compound & symmetry & system & theory & remark & result & experiment \\
\hline
Be2CuAlS4 & I-42m & - & GW (G₀W₀@PBEsol) & - & calculated direct gap E$_{g}$,dir 3.419 eV & - \\
C13H18O2S5 & C2/c & - & r2SCAN+rVV10 & - & ΔE$_{hull}$ 139 meV/atom; cohesive energy per atom 4.45 eV atom⁻¹; density ρ 1.50 g/cm³ & - \\
CuAl$_{2}$(101)/VH$_{2}$(111) interface & - & - & r2SCAN+rVV10 & - & W$_{sep}$ 1.89 J m-2; shortest nearest-neighbour distance across the interface 1.72 Å; contact potential difference (CPD) 0.155 eV & - \\
C$_{6}$H$_{8}$CuIN$_{2}$ & P2$_{1}$/c & - & r2SCAN+rVV10 & - & number of 2p electrons per carbon atom in filled states 2.5; centroid of the occupied C 2p PDOS (E$_{VBM}$ = 0) -6.40 eV; number of 5p electrons per iodine atom in filled states 5.6; centroid of the occupied I 5p PDOS (E$_{VBM}$ = 0) -2.67 eV & - \\
Sc5MgCo4 & P4/mmm & (001) surface & DFT (r2SCAN) & on the Sc side of (001), next to Sc & energy barrier for dissociating gaseous CH$_{4}$ on the surface (r²SCAN) 0.74 eV; transition-state energy E$_{TS}$ for dissociative adsorption of CH$_{4}$ (r²SCAN) 0.74 eV & - \\
Zr$_{4}$AgZn(110) surface & P4/mmm & 4.6 Å film & DFT (PBEsol) & - & density of states within about 0.2 eV of the Fermi energy 1.385 states/eV per atom & - \\
BaCu4SbAs2 & P4/mmm & - & DFT (r2SCAN) & - & CIELAB lightness 66; CIELAB a* 5; b* coordinate in CIELAB colour space 11; colour coordinate C* (CIELAB) 12 & - \\
CaGa6 & P4/mmm & - & DFT (r2SCAN) & - & EFG V$_{zz}$ (Ca) -0.36 ×10²¹ V/m²; asymmetry parameter η of the Ca EFG tensor 0.00; size of the Ca NMR quadrupolar coupling C$_{Q}$ 0.355 MHz; highest ν$_{NQR}$(Ca) 0.076 MHz & - \\
Ba$_{3}$ZnNi$_{2}$O$_{6}$ & C2 & - & DFT (PBEsol) & - & aggregate compressional wave velocity V$_{P}$ 4.807 km s⁻¹; transverse wave speed c$_{T}$ in a polycrystalline solid 2.332 km s⁻¹; Debye temperature (elastic) 309.4 K & - \\
Dy$_{2}$FeSi$_{2}$ & C2/m & - & DFT (r2SCAN) & - & G 67 GPa; modulus of elasticity in tension 163 GPa & - \\
SrMg$_{2}$Ti$_{2}$O$_{7}$ & Imm2 & -1% uniaxial strain along [100] & RS-DDH & - & calculated direct gap E$_{g}$,dir 5.133 eV & - \\
Ga$_{4}$Sb$_{3}$As & P-43m & - & r2SCAN+rVV10 & - & average volume per atom 27 Å³/atom & - \\
pyrochlore Y$_{2}$Mn$_{2}$O$_{7}$ & - & - & r2SCAN+U & - & G 121 GPa; modulus of elasticity in tension 303 GPa & - \\
Y$_{4}$Sb$_{2}$PTe & P2/m & - & r2SCAN+rVV10 & - & intensity reflection coefficient at 450 nm 34 %; intensity reflection coefficient at 550 nm 34 %; intensity reflection coefficient at 633 nm 34 %; intensity reflection coefficient at 650 nm 34 % & - \\
SmAlO$_{3}$ perovskite & - & - & revPBE+D3 & - & E$_{f}$ -3.3 eV atom⁻¹ & formation enthalpy -1790 kJ/mol (perovskite, 298 K) \\
Ba$_{2}$PtO$_{4}$ & Pbam & - & SevenNet-l3i5 (machine-learned potential) & - & min. optical phonon freq. at Γ (imag. as negative) 50.11 1/cm & - \\
CdSnF$_{6}$ & R-3 & $\mathrm{V_{Cd}}$ defect & hybrid DFT (HSE06) & - & (0/−1) acceptor level above the valence band 1.68 eV; (0/−1) acceptor level below the conduction band 4.58 eV; (−1/−2) double acceptor level above the valence band 1.84 eV; (−1/−2) double acceptor level below the conduction band 4.41 eV & - \\
Mo(S$_{0.3665}$Te$_{0.6335}$)$_{2}$ & P6$_{3}$/mmc & statistically disordered mixed crystal & r2SCAN+rVV10 & - & average Mo–S bond length 2.41 Å; average Mo–Te bond length 2.72 Å & - \\
ScVB4 & Immm & - & SevenNet-l3i5 (machine-learned potential) & - & Hill shear modulus 157.8 GPa; E$_{Hill}$ 384.7 GPa; VRH Poisson's ratio 0.219; aggregate compressional wave velocity V$_{P}$ 10.01 km s⁻¹; transverse wave speed c$_{T}$ in a polycrystalline solid 6.002 km s⁻¹; Debye temperature (elastic) 957.8 K & - \\
KTi(SO4)2·H2O & P21/m & - & r2SCAN+U & - & number of 3p electrons per potassium atom in filled states 6.0; centroid of the occupied K 3p PDOS (E$_{VBM}$ = 0) -12.54 eV; number of 3d electrons per titanium atom in filled states 2.1; centroid of the occupied Ti 3d PDOS (E$_{VBM}$ = 0) -3.17 eV; number of 1s electrons per hydrogen atom in filled states 0.3; centroid of the occupied H 1s PDOS (E$_{VBM}$ = 0) -9.35 eV & - \\
HAsTeO$_{5}$ & P2$_{1}$/c & - & r2SCAN+rVV10 & - & second-order elastic constant C$_{46}$ -3.0 GPa & - \\
(SF$_{3}$)(BF$_{4}$) & Pnma & - & HSE06+D3 & - & average volume per atom 14 Å³/atom & volume 13.77 Å³/atom (diffraction) \\
Hf$_{2}$Pd$_{2}$AlSb & I-42d & $\mathrm{As_{Sb}}$ defect, in the growth that favours it most & r2SCAN with HSE06 band edges & - & defect formation energy at mid-gap 1.14 eV & - \\
Rb$_{2}$Co$_{3}$S$_{4}$ & Ibam & at 300 K & DFT (r2SCAN) & - & cubic anharmonicity of the forces at classical thermal amplitudes as a percentage of the harmonic term 24; percentage share of four-phonon interactions in the scattering of heat-conducting phonons 16; Wigner coherence term as a percentage of total κ$_{L}$ 10 & - \\